Computed values

Crystal & Space group & System & Theory & Remark & Result & experimental value \\
\hline
Ni$_3$Te$_2$Se$_4$ & C2/m & - & r2SCAN & - & ΔE$_{hull}$ 24 meV/atom; cohesive energy of the solid 3.45 eV atom⁻¹; DOS(E$_F$) 0.35 per eV per atom; band value of the electronic specific heat coefficient 7.29 mJ/(mol K²); ρ$_{calc}$ 7.03 g/cm3; E$_{form}$ (SOC) -0.265 eV atom⁻¹ & - \\
ZrNiCuAl & F-43m & (001) biaxial strain, ε = -0.75% & PBEsol+DMFT & - & Sommerfeld parameter γ 4.400 mJ/(mol K²) & - \\
NbGe2 & P6222 & - & r2SCAN & - & specific heat c at room temperature 0.303 J/(g K); C$_{el}$ 0.9 J/(mol K) & - \\
amorphous Si56La36Al8 oxynitride with 15% N & - & - & r2SCAN+rVV10 & a learned potential made the glass & vibrational entropy S$_{vib}$ at room temperature 2.12 k_B per atom; energy of zero-point motion 86.3 meV/atom & - \\
La$_3$NSe$_2$ & C2/c & - & r2SCAN+rVV10 & - & ΔE$_{hull}$ 77 meV/atom; cohesive energy of the solid 5.79 eV atom⁻¹; DOS(E$_F$) 0.42 per eV per atom; band value of the electronic specific heat coefficient 6.00 mJ/(mol K²); ρ$_{calc}$ 6.61 g/cm3 & - \\
Cr$_2$MnRh$_6$ & C2/m & - & r2SCAN & - & ΔE$_{hull}$ 31 meV/atom; cohesive energy of the solid 4.94 eV atom⁻¹; DOS(E$_F$) 0.83 per eV per atom; band value of the electronic specific heat coefficient 17.64 mJ/(mol K²); ρ$_{calc}$ 10.52 g/cm3 & - \\
PdSeO$_3$ & Pnma & - & r2SCAN & - & phonon entropy S$_{ph}$(50 K) 10.0 J/(mol K); phonon entropy S$_{ph}$(100 K) 31.5 J/(mol K); phonon entropy S$_{ph}$(200 K) 73.5 J/(mol K); phonon entropy S$_{ph}$(298 K) 108.0 J/(mol K); phonon entropy S$_{ph}$(600 K) 182.5 J/(mol K); phonon entropy S$_{ph}$(1000 K) 243.0 J/(mol K) & - \\
NbV$_2$Si$_6$ & C222 & - & PBEsol+DMFT & - & Sommerfeld parameter γ 15.390 mJ/(mol K²) & - \\
TaTeSe & P2$_1$/m & - & r2SCAN+rVV10 & - & ΔE$_{hull}$ 47 meV/atom; cohesive energy of the solid 5.15 eV atom⁻¹; DOS(E$_F$) 0.52 per eV per atom; band value of the electronic specific heat coefficient 3.69 mJ/(mol K²); ρ$_{calc}$ 8.58 g/cm3; E$_{form}$ (SOC) -0.633 eV atom⁻¹ & - \\
Ti$_3$Si$_2$ & P4/mbm & - & r2SCAN & - & heat capacity at constant volume (50 K) 9.0 J/(mol K); heat capacity at constant volume (100 K) 44.0 J/(mol K); heat capacity at constant volume (200 K) 90.0 J/(mol K); heat capacity at constant volume (298 K) 106.5 J/(mol K); heat capacity at constant volume (600 K) 120.0 J/(mol K); heat capacity at constant volume (1000 K) 123.0 J/(mol K) & - \\
Rh4Zn3Sn & P4/mmm & - & a learned potential, harmonic, on a structure that the potential relaxed and DFT didn't & - & upper edge divided by lower edge of the lowest-frequency gap in the phonon spectrum computed with a machine-learning force field (1 without a gap) 1; E$_{ZP}$ (ML potential) 31.4 meV/atom; vibrational contribution to the entropy at T = 298 K (ML potential) 256.8 J/(mol K) & - \\
Y$_5$Pd$_2$ & C2/c & - & r2SCAN & - & ΔE$_{hull}$ 12 meV/atom; cohesive energy of the solid 4.65 eV atom⁻¹; DOS(E$_F$) 1.17 per eV per atom; band value of the electronic specific heat coefficient 19.25 mJ/(mol K²); ρ$_{calc}$ 5.66 g/cm3 & - \\
Hf$_2$Mo & Cmcm & uniaxial [010] strain of +2%, laterally clamped & PBEsol+DMFT & - & Sommerfeld parameter γ 9.168 mJ/(mol K²) & - \\
FeP & I4$_1$md & - & PBEsol+DMFT & - & Sommerfeld parameter γ 11.612 mJ/(mol K²) & - \\
ScAuZnIn & F-43m & - & r2SCAN & - & ΔE$_{hull}$ 75 meV/atom; cohesive energy of the solid 3.33 eV atom⁻¹; DOS(E$_F$) 0.28 per eV per atom; band value of the electronic specific heat coefficient 2.64 mJ/(mol K²); ρ$_{calc}$ 9.47 g/cm3; E$_{form}$ (SOC) -0.514 eV atom⁻¹ & - \\
V$_6$PdSn & Pm-3 & - & r2SCAN & - & ΔE$_{hull}$ 57 meV/atom; cohesive energy of the solid 4.53 eV atom⁻¹; DOS(E$_F$) 1.16 per eV per atom; band value of the electronic specific heat coefficient 21.84 mJ/(mol K²); ρ$_{calc}$ 7.46 g/cm3; E$_{form}$ (SOC) -0.102 eV atom⁻¹ & - \\
SrCaPb & Pnma & - & r2SCAN & - & phonon entropy S$_{ph}$(50 K) 26.4 J/(mol K); phonon entropy S$_{ph}$(100 K) 62.4 J/(mol K); phonon entropy S$_{ph}$(200 K) 108.9 J/(mol K); phonon entropy S$_{ph}$(298 K) 137.7 J/(mol K); phonon entropy S$_{ph}$(600 K) 189.3 J/(mol K); phonon entropy S$_{ph}$(1000 K) 227.4 J/(mol K) & - \\
BaCu$_3$S$_3$ & R-3 & - & r2SCAN & - & ΔE$_{hull}$ 67 meV/atom; cohesive energy of the solid 4.07 eV atom⁻¹; DOS(E$_F$) 0.60 per eV per atom; band value of the electronic specific heat coefficient 9.87 mJ/(mol K²); ρ$_{calc}$ 4.92 g/cm3 & - \\
NbIrCuAl & P4/nmm & - & PBEsol+DMFT & - & Sommerfeld parameter γ 5.212 mJ/(mol K²) & - \\
Nb3Te2 & I4/mmm & - & r2SCAN+rVV10 & - & phonon entropy S$_{ph}$(50 K) 18.0 J/(mol K); phonon entropy S$_{ph}$(100 K) 61.5 J/(mol K); phonon entropy S$_{ph}$(200 K) 131.5 J/(mol K); phonon entropy S$_{ph}$(298 K) 178.0 J/(mol K); phonon entropy S$_{ph}$(600 K) 263.0 J/(mol K); phonon entropy S$_{ph}$(1000 K) 326.0 J/(mol K) & - \\
HfTi$_2$O & C2/c & - & r2SCAN, harmonic & - & first phonon band gap edge ratio from r2SCAN (upper/lower, 1 when there is no gap) 1.11; E$_{ZPE}$ (r2SCAN) 47.6 meV/atom; vibrational contribution to the entropy at 298 K using the r²SCAN functional 98.0 J/(mol K); volumetric heat capacity at 298 K in the harmonic approximation (r2SCAN) 2.431 MJ/(m³·K) & - \\
CaPd$_2$P & Pnma & - & r2SCAN & - & ΔE$_{hull}$ 35 meV/atom; cohesive energy of the solid 4.34 eV atom⁻¹; DOS(E$_F$) 0.39 per eV per atom; band value of the electronic specific heat coefficient 3.64 mJ/(mol K²); ρ$_{calc}$ 6.82 g/cm3 & - \\
antifluorite Mg$_2$Ge & - & - & r2SCAN & - & average linear thermal expansion coefficient at room temperature 14.29 ppm/K; macroscopic Grüneisen parameter at room temperature 1.359; isobaric heat capacity at room temperature 70.20 J/(mol K); entropy (298.15 K) 86.22 J/(mol K) & linear thermal expansion coefficient 15 10⁻⁶/K (300 K, quoted from Chung et al.), Grüneisen parameter 1.46 (polycrystal, 295 K, macroscopic value from thermal expansion and calorimetry), heat capacity 69.62 J/(mol K) (300 K), standard entropy 20.67 cal/(mol K) (298 K) \\
Hf$_2$CoNi$_6$ & - & (001)-oriented film, around 12 Å in thickness, indices relative to the ordered structure's axes, outermost Ni exchanged for Pd & PBEsol+DMFT & - & Sommerfeld parameter γ 28.998 mJ/(mol K²) & - \\